According to DFT-HSE06, V$_{2}$PuK$_{3}$O$_{8}$ in P$\bar{3}$m1, #164 has a calculated E$_{gap}$ of 2.20 eV.
According to DFT-r2SCAN, claudetite II (As2O3) in P21/c has a bulk modulus B of 15 GPa. As measured, it has a bulk modulus of 21 GPa (synchrotron powder diffraction in helium to 30 GPa).
According to r2SCAN+rVV10, C2/m Ni3Sn4(001) on Pm-3m PrHg(100) has an interface separation energy of 2.50 J/m2, a shortest interatomic distance across the interface of 2.67 Å and a contact potential across the interface of 1.28 eV.
At the DFT-r2SCAN level, Zn$_{3}$CdMgS$_{5}$ in R3m, #160 shows a θ$_{D}$ from the mean sound velocity of 316.1 K.
At the SevenNet-l3i5 (machine-learned potential) level, ilmenite-type TiNiO$_{3}$ (uniaxial strain ε = -1.5% along [0001]) (remark: not the ground state) shows an energy difference ΔE with respect to the unstrained lattice of 1.296 meV atom⁻¹ and a uniaxial stress (+ tensile, − compressive) of -2.653 GPa.
At the DFT-PBEsol level, TiCuF$_{6}$ in P$\bar{3}$1c, #163 shows a V/N of 12.1 Å³ per atom.
According to r2SCAN+rVV10, LiCe2Br8 in C2/m has a formation energy relative to the convex hull of 27 meV atom⁻¹, a cohesive energy of 3.90 eV/atom and a mass per unit volume of 4.80 g/cm³.
According to r2SCAN shifted to the HSE06 gap, RbKCdH4 in Cmcm has a n$_{a}$(589 nm) of 1.73, a n (E ∥ b, λ = 589 nm) of 1.74 and a n (E ∥ c, λ = 589 nm) of 1.73.
At the DFT-r2SCAN level, Sr3HgIn in Cmcm shows a Sr–Hg nearest-neighbor distance of 3.41 Å and a Sr–In nearest-neighbor distance of 3.42 Å.
At the r2SCAN+rVV10 level, CaHCl$_{2}$ in C2/m, #12 shows a calculated direct band gap of 6.28 eV.
According to r2SCAN+rVV10 shifted to the HSE06 gap, KRaVS4 in P21/m has a calculated excess of the optical onset over the energy gap of 0.19 eV, an optical absorption edge at 10 μm⁻¹ (direct transitions only) of 2.92 eV, a 589 nm absorption coefficient due to k-conserving transitions of 0.00 per μm and an ideal solar cell efficiency η (thickness L = 0.5 μm, direct absorption) of 8.0 %.
At the DFT-r2SCAN level, Ti$_{3}$Na$_{2}$O$_{7}$ in P2$_{1}$/m, #11 shows a Pugh's ratio B/G of 2.26, a longitudinal sound velocity v$_{L}$ of 6.94 km/s, a transverse speed of sound of 3.66 km/s, a v$_{m}$ of 4.09 km/s, a Debye temperature θ$_{D}$ of 531 K and a κ$_{min}$ of 1.5 W/mK.
At the r2SCAN+rVV10 level, Bi$_{2}$EuCaCs$_{2}$ in P$\bar{4}$m2, #115 (calculated at 300 K) shows a median heat-carrier MFP of 26 nm, a median group velocity of heat-carrying phonons of 1.3 km/s and a thermal-conductivity-weighted median phonon lifetime of 19 ps.
According to DFT-r2SCAN, Ni$_{2}$ScTh$_{2}$ in P4/mbm, #127 has a V/N of 21.5 Å³ per atom.
At the DFT-HSE06 level, Nb6IrAu in Pm-3 shows an ω$_{max}$(Γ) of the simulation cell of 288.2 1/cm, a Poisson's ratio from the Hill-averaged bulk and shear moduli of 0.305, a longitudinal wave speed c$_{L}$ in a polycrystal of 5.563 km/s, an isotropic aggregate V$_{S}$ of 2.945 km/s and a θ$_{D}$ from the mean sound velocity of 379.9 K.
At the DFT-PBEsol level, the (110) surface of TiRhCu in I4mm (6.7 Å film) shows a workfunction of 4.59 eV.